Simulation summary

NdBiAl2O6 [R3] | hybrid DFT (HSE06) (remark: 4f levels left out) | theoretical direct band gap: 4.43 eV
ZrIBr [P2_1/m] | r2SCAN+rVV10 | theoretical direct band gap: 0.34 eV | theoretical E_g (with SOC): 0.22 eV
Si(HPO4)2 [P1] | hybrid DFT (HSE06) | theoretical direct band gap: 8.04 eV
Hg3CdCl8 [R-3m] | r2SCAN+rVV10 | theoretical direct band gap: 2.57 eV | theoretical E_g (with SOC): 2.52 eV
NaLiTlCl3 [P2_1/m] | hybrid DFT (HSE06) | theoretical direct band gap: 5.08 eV | theoretical E_g (with SOC): 4.80 eV | theoretical min. direct gap (incl. SOC): 4.83 eV
GeSO4 [Pnma] | hybrid DFT (HSE06) | theoretical direct band gap: 6.23 eV | theoretical E_g (with SOC): 6.16 eV | density: 3.09 g/cc | E_compound − E_competing phases: 81 meV per atom
Ge4As2Te7 [R-3m] | hybrid DFT (HSE06) | theoretical direct band gap: 0.46 eV
brownmillerite-type Sr2Fe2O5 [Ima2] | hybrid DFT (HSE06) | theoretical direct band gap: 3.29 eV [expt.: Sr2Fe2O5 (Ima2): band gap = 2.0 eV (film, optical transmission edge)]
K2TcBr4Cl2 [C2/m] | hybrid DFT (HSE06) | theoretical direct band gap: 2.77 eV
In2SbSe2 [C2/m] | hybrid DFT (HSE06) | theoretical direct band gap: 1.37 eV
MgSc2O4 [Fd-3m] | hybrid DFT (HSE06) | theoretical direct band gap: 5.73 eV
monazite SmPO4 | HSEsol (remark: 4f levels left out) | theoretical direct band gap: 7.68 eV
Co2Mn3Sn(PO4)6 [P1] | hybrid DFT (HSE06) | theoretical direct band gap: 2.75 eV | theoretical E_g (with SOC): 1.95 eV
Hg2CdTe2Se [Cmc2_1] | hybrid DFT (HSE06) | theoretical direct band gap: 0.42 eV | theoretical E_g (with SOC): 0.19 eV
ordered W0.5Mo0.5O3 [Amm2] | hybrid DFT (HSE06) | theoretical direct band gap: 2.81 eV | theoretical E_g (with SOC): 2.67 eV | theoretical min. direct gap (incl. SOC): 2.80 eV
Hg2NiF8 [C2/m] | hybrid DFT (HSE06) | theoretical direct band gap: 2.46 eV | theoretical E_g (with SOC): 2.31 eV
MnSn(BO3)2 [R-3] | hybrid DFT (HSE06) | theoretical direct band gap: 4.07 eV
Ba2Sr2BeO5 [Pmc2_1] | DFT (r2SCAN) | theoretical direct band gap: 3.19 eV
Tl2ZnSnS4 [I-42m] | r2SCAN+rVV10 | theoretical direct band gap: 1.01 eV | theoretical E_g (with SOC): 0.79 eV
BaAgCuF6 [P312] | hybrid DFT (HSE06) | theoretical direct band gap: 1.46 eV
LaAg3P2S8 [C2/c] | hybrid DFT (HSE06) | theoretical direct band gap: 3.11 eV | theoretical E_g (with SOC): 3.04 eV
AgIBr4 [C2/c] | hybrid DFT (HSE06) | theoretical direct band gap: 2.47 eV | theoretical E_g (with SOC): 2.37 eV | theoretical min. direct gap (incl. SOC): 2.40 eV
ordered Mg0.5Cd0.25Zn0.25S [Pmn2_1] | hybrid DFT (HSE06) | theoretical direct band gap: 3.59 eV | theoretical E_g (with SOC): 3.56 eV
Ba2Cu2O3 [C2/m] | hybrid DFT (HSE06) | theoretical direct band gap: 3.63 eV | theoretical E_g (with SOC): 3.49 eV
NaBrO2 [P21/c] | hybrid DFT (HSE06) | theoretical direct band gap: 3.68 eV | theoretical E_g (with SOC): 3.64 eV
K2ZnSe2 [Ibam] | hybrid DFT (HSE06) | theoretical direct band gap: 3.30 eV [expt.: band gap = 3.4 eV (powder, diffuse reflectance)]
CaBi2NiO6 [P2_1/c] | hybrid DFT (HSE06) | theoretical direct band gap: 2.10 eV | theoretical E_g (with SOC): 1.93 eV
SrGeI4 [C2/m] | r2SCAN+rVV10 | theoretical direct band gap: 2.74 eV | theoretical E_g (with SOC): 2.40 eV
C4H4BrCu3N6 [P-1] | hybrid DFT (HSE06) | theoretical direct band gap: 3.51 eV | theoretical E_g (with SOC): 3.45 eV
Ba2GeTe2Se2 [P2_1/m] | hybrid DFT (HSE06) | theoretical direct band gap: 1.57 eV
Cs2RbVTe4 [Pnma] | hybrid DFT (HSE06) | theoretical direct band gap: 1.71 eV | theoretical E_g (with SOC): 1.64 eV
K2Cu3FeF12 [P-1] | hybrid DFT (HSE06) | theoretical direct band gap: 1.23 eV